Simulation summary

1. C<sub>5</sub>H<sub>6</sub>IN<sub>3</sub>O<sub>2</sub> [#19]: r²SCAN+rVV10 electrons per atom (filled shells, C 2p) 2.5, band centre from the valence band top (filled shells, C 2p) -5.80 eV, electrons per atom (filled shells, H 1s) 0.5, band centre from the valence band top (filled shells, H 1s) -7.12 eV, electrons per atom (filled shells, O 2p) 4.4, band centre from the valence band top (filled shells, O 2p) -4.08 eV
2. thortveitite-type Sc<sub>2</sub>Ge<sub>2</sub>O<sub>7</sub> [#12], +1.5% (100) biaxial strain: rigid-ion Morse (force field) (remark: without LO-TO splitting) highest zone-center phonon 1040 cm-1
3. K<sub>2</sub>GeO<sub>2</sub> [#2]: DFT (r2SCAN) electron effective mass 1.00 m_e
4. CrF<sub>5</sub>(010) [#57], half a layer of F termination above F: r²SCAN+U+rVV10 filled surface states above valence top 0.53 eV, tensile surface stress averaged over directions 0.2 N/m
5. C<sub>8</sub>H<sub>6</sub>Br<sub>2</sub>O<sub>2</sub> [#14]: r²SCAN+rVV10 volume 11.9 Å³/atom
6. FeNiAs [P4/nmm], (110) surface: DFT (r2SCAN) work function 4.48 eV
7. two-layer pseudowollastonite (CaSiO3) [C2/c], -1.2% uniaxial strain along [001]: DFT-PBEsol lowest optical phonon at the zone centre (negative if imaginary) 60.68 cm⁻¹, mean electronic relative permittivity 2.909, long-wavelength refractive index (mean over directions) 1.706 [experiment: unstrained CaSiO3 (pseudowollastonite, C2/c): refractive index = 1.611 (at 589 nm)]
8. ordered In<sub>0.5</sub>Al<sub>0.5</sub>P [#115], phosphorus vacancy (VP): r²SCAN with HSE06 band edges emission width at 300 K (hole capture at charge 0) 0.31 eV
9. LaCo<sub>8</sub>Si<sub>5</sub> [#140]: DFT (r2SCAN) calculated band gap 0.00 eV
10. Au<sub>2</sub>Zn<sub>2</sub>In [#127]: DFT (r2SCAN) resistivity times mean free path along worst axis 11.7 ×10⁻¹⁶ Ω m²
11. wurtz-kesterite Ag<sub>2</sub>CdSnS<sub>4</sub>: r²SCAN+rVV10 with HSE06 band edges p type limit above valence band 0.53 eV, n type limit below conduction band 0.26 eV
12. CrN [#194]: DFT (r2SCAN) (remark: without LO-TO splitting) highest zone-center phonon 661 cm-1 [experiment: CrN (Fm-3m): highest zone-centre phonon = 403 cm⁻¹ (film, 300 K, far-infrared ellipsometry)]
13. Ba<sub>3</sub>FeGe<sub>5</sub>O<sub>14</sub> [#5]: r²SCAN+U electrons per atom (filled shells, Ba 5p) 5.9, band centre from the valence band top (filled shells, Ba 5p) -12.52 eV, electrons per atom (filled shells, Fe 3d) 6.2, band centre from the valence band top (filled shells, Fe 3d) -3.32 eV, electrons per atom (filled shells, Ge 4s) 0.5, band centre from the valence band top (filled shells, Ge 4s) -9.37 eV
14. CsHoO<sub>2</sub> [#194]: DFT (r2SCAN) formation energy -2.93 eV/atom
15. BaAgAsS4 [I-4]: r²SCAN+rVV10 distance to the next valence band 0.56 eV
16. Y<sub>3</sub>GeN<sub>2</sub> [#194]: DFT (r2SCAN) elastic constant (C11) 229 GPa, elastic constant (C12) 67.3 GPa, elastic constant (C13) 73.1 GPa, elastic constant (C33) 239 GPa, elastic constant (C44) 85.0 GPa
17. CuCdGaS3 [Cm], Li on Cd's site, in the growth that favours it most: r²SCAN with HSE06 band edges formation energy with Fermi level at valence band top (charge 0) 0.56 eV, formation energy with Fermi level at valence band top (charge -1) 0.63 eV
18. Sc<sub>3</sub>AlO<sub>6</sub>(21-34) [#148], ScO termination above ScO<sub>2</sub>, from the bulk band edges: hybrid DFT (HSE06) surface ionization energy 7.01 eV
19. Li2CuBr4 [C2/m]: r²SCAN+U magnetic moment 0.00 μB/atom
20. Mn<sub>3</sub>Si<sub>2</sub>Se<sub>6</sub> [#163]: hybrid DFT (HSE06) calculated band gap 2.18 eV
21. I6Na2U [R-3, no. 148]: rVV10 (remark: doubtful: the run may have ended in a false, metastable or unconverged electronic or spin state) largest spin moment on one atom 2.046 μB
22. InSCl [#11]: PET-OMat-S+D3(BJ) (machine-learned potential) (remark: doubtful: it relaxed to a cell whose proportions differ from the given one's by over 8%) volume 26.0 Å³/atom
23. RhPt<sub>4</sub>Cu<sub>5</sub> [#2]: DFT (r2SCAN) resistivity times mean free path along worst axis 24.2 ×10⁻¹⁶ Ω m²
24. AgCl6Cs2Ir [Fm-3m, no. 225]: r²SCAN+rVV10 electron effective mass 0.41 m_e
25. Hf<sub>5</sub>Si<sub>3</sub>N [#193]: DFT (r2SCAN) ratio of the second-greatest to the greatest of the three principal plasma energies 0.67, share of sunlight that a flat surface absorbs 49 %, transmittance of daylight through a film 10 nm thick 25 %, plasmonic quality −ε1/ε2 at 633 nm 0.00, reflectance at 633 nm 47 %, contrast of the reflectance between polarisations at 633 nm 4 points
26. Zr<sub>3</sub>C [#166]: DFT (r2SCAN) resistivity rise at 300 K 0.36 % per K, resistivity at 77 K 11 μΩ cm, resistivity of 8nm wire along best of three axes at 300 K 68 μΩ cm, current weighted mean free path at 300 K 3.0 nm, Drude lifetime at 300 K 7.0 fs, electronic thermal conductivity by Wiedemann Franz at 300 K 13 W/(m K)
27. RhPTe [#29]: DFT (r2SCAN) electrons per atom (filled shells, Te 5p) 4.0, band centre from the valence band top (filled shells, Te 5p) -3.75 eV
28. LuGe [#63]: DFT (r2SCAN) volume 20.9 Å³/atom
29. monoclinic ZrO<sub>2</sub>, chlorine-nitrogen pair (ClO–NO): hybrid DFT (HSE06) (remark: at or just beyond a band edge in HSE06) transition level above valence band (-1/-2) 5.21 eV, transition level below conduction band (-1/-2) 0.00 eV
30. Ba<sub>7</sub>LaZn<sub>4</sub>W<sub>4</sub>O<sub>24</sub> [#215]: DFT (r2SCAN) (remark: the magnetic order is undecided) largest atomic moment 0.10 μB, magnetisation 0.02 T, size of the spin polarisation at Fermi level 73 %
31. ordered Sn<sub>0.375</sub>Si<sub>0.125</sub>Ge<sub>0.5</sub> [#38], +1% (100) biaxial strain: DFT (r2SCAN) longest distance from Si to its first shell of neighbours 2.619 Å, strain normal to the (100) plane -0.541 %
32. Y<sub>8</sub>Se [#189]: DFT (r2SCAN) magnetisation 0.006 T, spin polarisation at Fermi level 2 %